Formula	Space group	Case	Method	Remark	Bulk elastic modulus [GPa]	observed
FeNi3B2	Fmm2, No. 42	-	r2SCAN meta-GGA	-	257	-
Sr6GaSi2	Immm, No. 71	-	r2SCAN meta-GGA	-	25	-
La2Y2O	P4/mmm, No. 123	-	r2SCAN+rVV10	-	56	-
YGaN2	P-4m2, No. 115	-	AM05	-	131	-
Hf3CoRu2	P4/mmm	-	r2SCAN meta-GGA	-	186	-
La2NiSn3	Cm, No. 8	-	r2SCAN meta-GGA	-	67	-
Y3Lu3Al2O2	Fmmm, No. 69	-	MACE-MPA-0 (machine-learned potential)	-	80	-
K3CuO3	P-1, No. 2	-	r2SCAN+U	-	44	-
Ga4SnSb2Te	I-4, No. 82	-	r2SCAN+rVV10	-	51	-
Sr6GaN2	C2/m, No. 12	-	r2SCAN+rVV10	-	31	-
BaWO4	P21/c	-	r2SCAN meta-GGA	-	66	BaWO4 (scheelite, I41/a): bulk modulus = 52 GPa (300 K, powder x-ray diffraction under pressure)
Cs2Hf2O5	C2/m	-	r2SCAN meta-GGA	-	61	-
zinc-blende GaP	F-43m	-	PBE+D3	-	84	bulk modulus = 89.8 GPa (adiabatic, ultrasonic)
Ca2Cu3Si	P63/mmc, No. 194	-	r2SCAN meta-GGA	-	77	-
Cs2KInCl6	Fm-3m, No. 225	-	r2SCAN+rVV10	-	22	-
bcc chromium	-	-	r2SCAN meta-GGA	-	107	bulk modulus = 161.87 GPa (cubic, 298 K)
Cr2Fe	Fmmm, No. 69	-	SevenNet-0 (machine-learned potential)	-	177	-
Zr2TiPd4P4	Pm	-	r2SCAN meta-GGA	-	152	-
Sr3FeNb2O9	P-3m1, No. 164	-	DFT (PBEsol)	-	164	-
Zr3SiO	Cmcm, No. 63	-	r2SCAN+rVV10	-	166	-
NiPdZn2	P4/mmm, No. 123	-	r2SCAN meta-GGA	-	164	-
ordered AlAs0.5Sb0.5	P4/nmm, No. 129	-	PET-OMat-S (machine-learned potential)	doubtful: the cell is unstable against strain in DFT	36	-
CaLa4Ag5	P4/mmm	-	r2SCAN meta-GGA	-	50	-
BaAgTeF	P4/nmm	on the lattice of EuAgTeF	DFT (PBEsol)	-	88	-